compound & symmetry & method & b [Å] & c-axis length [Å] & mass density [g cm⁻³] & nearest-neighbor distance averaged over all atoms [Å] & experimental value \\
\hline
Pd1 Pu1 & Pnma, orthorhombic & DFT-PBEsol & 4.274 & 5.709 & 13.40 & 2.846 & a = 7.036, b = 4.55, c = 5.663 Å (diffraction, on the paper's own axes), density = 12.65 g/cm³ (FeB type, X-ray density, X-ray diffraction) \\